DFT results

triclinic La8Si5ON14 (P-1, no. 2) | DFT (r2SCAN) | energy above the convex hull 0.0 meV/atom | cohesive energy E_c 6.16 eV/atom | calculated density 5.95 g/cm³
hexagonal rubidium cobalt trichloride (RbCoCl3) (P63/mmc, no. 194) | r2SCAN+U+rVV10 | G 8.1 GPa | Young modulus 21.7 GPa | Poisson's coefficient ν 0.35 | calculated density 3.37 g/cm³ | bulk modulus −V(∂P/∂V) 23.7 GPa | universal anisotropy index A^U 7.9
MoTa2V3C3 (P3m1) | DFT (r2SCAN) | room-temperature resistivity 26.6 uOhm cm
orthorhombic AuCu2Ca6 (Immm, no. 71) | DFT (r2SCAN) | orbital-resolved DOS at E_F for Ca 3d (eV⁻¹ per Ca atom) 0.70 | orbital-resolved DOS at E_F for Cu 3d (eV⁻¹ per Cu atom) 0.053 | orbital-resolved DOS at E_F for Au 5d (eV⁻¹ per Au atom) 0.036
monoclinic LSO (Lu2SiO5) (P21/c, no. 14) | DFT (r2SCAN) | bulk modulus B_0 124 GPa; vs measured: Lu2SiO5 (C2/c): bulk modulus 113 GPa (polycrystal, 295 K, impulse excitation)
monoclinic Ni2ZrY (P21/m, no. 11) | DFT (r2SCAN) (remark: metallic, and in good metals electrons carry most of the heat) | Pugh's ductility index (B/G) 3.53 | longitudinal sound velocity 4.64 km s⁻¹ | transverse elastic wave velocity v_t 2.11 km s⁻¹ | v_m 2.37 km s⁻¹ | T_Debye 269 K | theoretical minimum κ_L 0.71 W/m·K
monoclinic Ti4PTe5 (C2/m, no. 12) | DFT (r2SCAN) | reflectance at a wavelength of 450 nm 40 % | reflectance at a wavelength of 550 nm 37 % | reflectance at a wavelength of 633 nm 42 % | reflectance at a wavelength of 650 nm 44 %
tetragonal In8Mg (I4/mmm, no. 139), substitutional tin on the magnesium site, site fraction 1/4 | SOGGA | D(E) averaged from about 0.4 eV below to about 0.4 eV above E_F 0.467 states/eV per atom
orthorhombic Cd3Mg2S4Se (Imm2, no. 44) | DFT-PBEsol | formation energy -0.91 eV/atom
trigonal AcH2I (P-3m1, no. 164), substitutional antimony on the iodine site | r2SCAN+rVV10, against HSE06's band edges | donor CTL below the CB minimum 2.00 eV | acceptor transition level relative to the valence band maximum 2.44 eV | deepest defect level measured from the nearest band edge 1.51 eV
film of orthorhombic ZrGe2 (010) on orthorhombic BaCO3 (101) | r2SCAN+rVV10 | d_min (film–substrate) 2.28 angstrom | interface dipole 2.21 eV
trigonal SnGaPd4Ba2 (P-3m1, no. 164) | DFT (r2SCAN) | DOS at the Fermi level 0.52 per eV per atom
β-tin selenide (Cmcm, no. 63), +3% equibiaxial strain in (001) | DFT (r2SCAN) | theoretical bandgap energy 0.27 eV; vs measured: unstrained SnSe (orthorhombic GeS type, Pnma): band gap 0.9 eV
Cs2I4O11 (P21/c), S on O's site, site 4e at 0.4 0.03 0.61 | hybrid DFT (HSE06) | transition level ε(4+/2+) measured from the VBM 1.16 eV | transition level ε(4+/2+) measured down from the CBM 3.17 eV | transition level ε(2+/0) measured from the VBM 1.42 eV | transition level ε(2+/0) measured down from the CBM 2.91 eV
monoclinic InIr2Mg8 (Cm, no. 8) | DFT (r2SCAN) | 5d-projected electron count per Ir site in the occupied bands 8.8 | occupied Ir 5d band center relative to the Fermi level -2.07 eV | 5s-projected electron count per In site in the occupied bands 1.7 | occupied In 5s band center relative to the Fermi level -5.88 eV | 5p-projected electron count per In site in the occupied bands 3.8 | occupied In 5p band center relative to the Fermi level -2.50 eV
Y10Sb3Te3 (P-62m) | r2SCAN+rVV10 | Fermi-level density of states g(E_F) in the presence of SOC 0.47 per eV per atom
orthorhombic WAs (Pnma, no. 62) | CHGNet 0.3.0 (machine-learned potential) | bulk modulus B_0 122 GPa
orthorhombic InCu5Ca12 (Immm, no. 71) | DFT (r2SCAN) | theoretical bandgap energy 0.00 eV
a-Co57Ni32Zr11 (at.%) | DFT (r2SCAN) (remark: a learned potential made the glass) | mass density (ρ) 8.606 g/cm³ | formation energy per atom -0.017 eV/atom
monoclinic TlPtS2O8 (C2/m, no. 12) | DFT (r2SCAN) | electron effective mass along b 3.9 mₑ | m_e* at 5° from the (100) plane normal 5.5 mₑ | electron effective mass at 5° from the c axis 18 mₑ
monoclinic ScAg5Se4 (C2/m, no. 12) | DFT (r2SCAN) | bulk modulus B_0 64 GPa
CaAuF6 (P-1) | hybrid DFT (HSE06) | theoretical E_g^dir 2.52 eV | theoretical band-gap energy (incl. SOC) 2.46 eV
triclinic Tc3FeMnCu2LaO12 (P1, no. 1) | r2SCAN+U+rVV10 | theoretical E_g^dir 0.71 eV
orthorhombic Pd2Ta2GeSi (Pmc21, no. 26) | vdW-DF2 | volume per atom 16.9 Å^3/atom